First-principles data

Within DFT (r2SCAN), the (110) Au1 Ba1 Ge1 Zn2 surface (space group I4mm) is found to have a surface energy of 0.75 J/m².

ordered Cd0.5Hg0.25Zn0.25Se0.75S0.25 (space group Pmm2) (+1.2% (001) biaxial strain) was studied in SCAN+rVV10, where its energy relative to the unstrained cell equals 1.065 meV/atom and its mean in-plane stress, positive in tension equals 0.566 GPa.

The point defect S_F in C1 F2 Sc2 (space group P-3m1) was studied in r²SCAN+rVV10 with HSE06 band edges, where its transition level above valence band (0/-1) equals 0.06 eV and its transition level below conduction band (0/-1) equals 1.80 eV.

Within HSE06 with spin-orbit coupling, B3 Ba5 F1 O9 (space group Pnma) (using the r²SCAN-relaxed structure) is found to have a calculated band gap of 5.68 eV. Measurements on B3 Ba5 F1 O9 (Pnma) find an optical gap of 5.3 eV (orthorhombic, Sr5(BO3)3F type, single crystal, 300 K, optical absorption).

Within r²SCAN+rVV10, Cl4 Sc1 Tl1 (space group P2/c) is found to have a density of 3.72 g/cm³.

Within DFT (r2SCAN), F6 Rh1 Sr1 (space group R-3) (remark: doubtful: two programs disagree under PBEsol) is found to have a volume of 15.5 Å³ per atom.

MgAg5Hg2 (space group Pbam) was studied in r²SCAN+rVV10, where its bulk modulus equals 95 GPa.

Cs2NbI4Br2 (space group I4/mmm) was studied in r²SCAN+rVV10, where its electron density of states mass equals 2.4 m_e, its effective density of conduction states at 300 K equals 9.4e+19 per cm³, its distance to the next conduction band of its spin equals 0.07 eV, its hole mass equals 6.5 m_e, its hole density of states mass equals 5.1 m_e and its effective density of valence states at 300 K equals 2.9e+20 per cm³.

Within r²SCAN+U, PbNi2V2O8 (space group I41cd) is found to have a lowest optical vibration at Γ of 56 cm⁻¹.

As5 Rh3 W1 (space group P-6m2) was studied in r²SCAN+rVV10, where its formation energy equals -0.13 eV per atom.

The 119Sn Mössbauer spectrum of Ag2Au4Sn3 (space group C2/m) was studied in DFT (r2SCAN), where its mean isomer shift against CaSnO3 or SnO2 equals 2.35 mm/s.

Within r²SCAN+U+rVV10, a (010)-oriented surface of sidorenkite (sodium manganese carbonophosphate) (remark: may be polar) is found to have a surface energy of 1.07 J/m².